compound; symmetry; system; method; result; lab value
monoclinic MgAg2; C2/c, no. 15; -; LDA; density of states within about 0.2 eV of the Fermi level 0.263 states/eV per atom; -
trigonal WInO4; P-3m1, no. 164; -; r2SCAN; formation energy -2.0 eV per atom; -
tetragonal BaPd4SnAs2; P4/mmm, no. 123; -; r2SCAN; states at the Fermi level 0.48 per eV per atom; -
KSb; P21/c; -; r²SCAN+rVV10 and r²SCAN; "strongest infrared line 120 cm-1; strongest infrared line's intensity 26.7 km/mol; total infrared intensity 127 km/mol; highest polar longitudinal frequency 162 cm-1"; -
tetragonal CaRuIrGe2; I-4m2, no. 119; -; r2SCAN; volume 18 Å³ per atom; -
spinel CdIn2O4; Fd-3m, no. 227; [001] axis strained uniaxially by -1%; PBE0; volume 14 Å³ per atom; unstrained CdIn2O4 (Fd-3m): volume = 13.75 Å³/atom (diffraction)
rhombohedral YTiBr6; R3, no. 146; -; rVV10; magnetic moment 0.1 μB per atom; -
MgCu2-type ZrFe2; -; -; r²SCAN with spin–orbit coupling; "orbital moments (spins along a, Zr) -0.014 μB; orbital moments (spins along a, Fe) 0.038 μB"; -